## bismuth selenoiodide (BiSeI) in Pnma
r2SCAN results
formation energy: -0.48 eV/atom
expt.: formation enthalpy -102.7 kJ/mol (powder, 298 K, EMF of concentration cells)

## CuPt2Sr2 in Immm
r2SCAN results
formation energy: -0.72 eV/atom

## Ir5Ti2MgB2 in P4/mbm
r2SCAN results
formation energy: -0.73 eV/atom

## Ga2SeS in Pnma
HSE06+D3 results
formation energy: -0.71 eV/atom

## PbSnZn2As4 in Ama2
HSE06 results
remark: doubtful: it includes the strain energy of another functional's geometry
formation energy: -0.17 eV/atom

## LaRhO3 in Pnma
PBEsol results
formation energy: -2.21 eV/atom

## chlorogermane (GeH3Cl) in Cmc21
rVV10 results
formation energy: -0.22 eV/atom

## Ta3CN2 in P-62m
PET-OMAD-S (machine-learned potential) results
formation energy: -1.06 eV/atom

## Fe2Lu in P63/mmc
r2SCAN results
formation energy: -0.04 eV/atom

## CdTi2Si in R-3m
WC results
remark: doubtful: it includes the strain energy of another functional's geometry
formation energy: -0.12 eV/atom

## Cd4Ag7KGe4S16 in P1
r2SCAN results
formation energy: -0.49 eV/atom

## FeNa2Br4 in Cmmm
HSE06 results
formation energy: -1.45 eV/atom

## Al2NbTi2 in Amm2
HSE06 results
remark: doubtful: it includes the strain energy of another functional's geometry
formation energy: -0.26 eV/atom

## BaTiPdAs2 in I-4m2
r2SCAN results
formation energy: -1.13 eV/atom

## Mo2NiPt in Pmm2, 1 + 1 superlattice
r2SCAN results
formation energy: -0.15 eV/atom

## SnFe2 in Pnma
r2SCAN results
formation energy: 0.20 eV/atom